DFT results

Ag<sub>2</sub>KSbS<sub>4</sub> (#121) / DFT-r2SCAN / cohesive energy E<sub>coh</sub> 3.11 eV atom⁻¹
Pb<sub>3</sub>MnO<sub>8</sub> (#166) / ωB97X / largest on-site spin moment 3.097 μB
Pd4Al3Si (R3) / DFT-r2SCAN / C11 264 GPa / C12 113 GPa / C13 124 GPa / C33 284 GPa / C44 73.8 GPa / C14 7.2 GPa
ordered Sr<sub>0.8</sub>Ca<sub>0.2</sub>Te (#139) / r2SCAN+rVV10 / C11 67.2 GPa / C12 33.6 GPa / C13 11.2 GPa / C33 90.2 GPa / C44 16.9 GPa / C66 39.4 GPa
ordered CdSe<sub>0.6</sub>Te<sub>0.4</sub> (#44) / SevenNet-0+D3(BJ) (machine-learned potential) / frequency of the lowest Γ-point optical mode (negative values denote imaginary frequencies) 25.11 cm⁻¹
PdGa (P213) / DFT-HSE06 / E<sub>f</sub> -0.81 eV atom⁻¹; vs expt.: formation enthalpy -143.2 kJ/mol (powder, direct synthesis calorimetry)
AlInMg (#12) / DFT-r2SCAN / free-carrier plasma frequency 8.35 eV / square root of the mean-square Fermi velocity 11.6 ×10⁵ m/s / ρλ 8.84 ×10⁻¹⁶ Ω m² / ħω_p,min 6.86 eV / largest principal plasma frequency 9.01 eV / ρλ along the most favorable axis 7.86 ×10⁻¹⁶ Ω m²
junction between InAs<sub>0.4375</sub>P<sub>0.5625</sub> and In<sub>0.75</sub>Ga<sub>0.25</sub>As<sub>0.5</sub>P<sub>0.5</sub> on InAs<sub>0.4375</sub>P<sub>0.5625</sub>(001) / HSE06+SOC / ΔE<sub>c</sub> (In<sub>0.75</sub>Ga<sub>0.25</sub>As<sub>0.5</sub>P<sub>0.5</sub> relative to InAs<sub>0.4375</sub>P<sub>0.5625</sub>) 0.00435 eV / ΔE<sub>v</sub> (InAs<sub>0.4375</sub>P<sub>0.5625</sub> relative to In<sub>0.75</sub>Ga<sub>0.25</sub>As<sub>0.5</sub>P<sub>0.5</sub>) -0.0779 eV / computed energy gap of InAs<sub>0.4375</sub>P<sub>0.5625</sub> 0.876 eV / computed energy gap of In<sub>0.75</sub>Ga<sub>0.25</sub>As<sub>0.5</sub>P<sub>0.5</sub> 0.802 eV
Sc<sub>2</sub>O<sub>2</sub>Te (#139) / DFT-r2SCAN (remark: without LO-TO splitting) / highest optical phonon frequency at Γ 561 cm⁻¹
AuGeAs (C2) / DFT-r2SCAN / convex hull distance ΔE<sub>hull</sub> 36 meV atom⁻¹ / cohesive energy per atom 3.49 eV atom⁻¹ / density ρ 8.76 g cm⁻³ / E<sub>form</sub> (SOC) -0.108 eV atom⁻¹
ZnTl<sub>2</sub>SiSe<sub>4</sub> (#121) / r2SCAN+rVV10 / electron eff. mass (ab plane) 0.46 m₀ / electron effective mass along c 0.21 m₀
DyCe<sub>3</sub>Rb<sub>4</sub>S<sub>8</sub> (#166) / r2SCAN+rVV10 / E<sub>f</sub> -2.14 eV atom⁻¹
AgInSe2 (R-3m), As substituting for Ag, 1 in 13 / DFT-PBEsol / DOS within ~0.4 eV of E<sub>F</sub> 0.252 states/eV per atom
CoSnO3 (R3c) / r2SCAN+U / density of states effective mass for electrons 0.29 m₀ / conduction band effective density of states N<sub>c</sub> at room temperature 3.8e+18 per cm³ / splitting between the lowest CB and the next like-spin CB 1.83 eV / hole effective mass 4.7 m₀ / hole DOS mass m<sub>dh</sub> 7.1 m₀ / effective valence band density of states (300 K) 4.7e+20 per cm³
AgCuSe2 (Immm) / DFT-HSE06 / computed energy band gap 0.00 eV
AlB2-type HfB2 (P6/mmm) / r2SCAN+D3 / G (polycrystalline average) 260 GPa / aggregate Young's modulus 586 GPa / Poisson's ratio (polycrystalline average) 0.128 / elastic constant C<sub>11</sub> 634 GPa / elastic constant C<sub>12</sub> 63.7 GPa / elastic constant C<sub>13</sub> 126 GPa; vs expt.: shear modulus 223 GPa (ceramic), Young's modulus 500 GPa (polycrystal), Poisson's ratio 0.12 (298 K)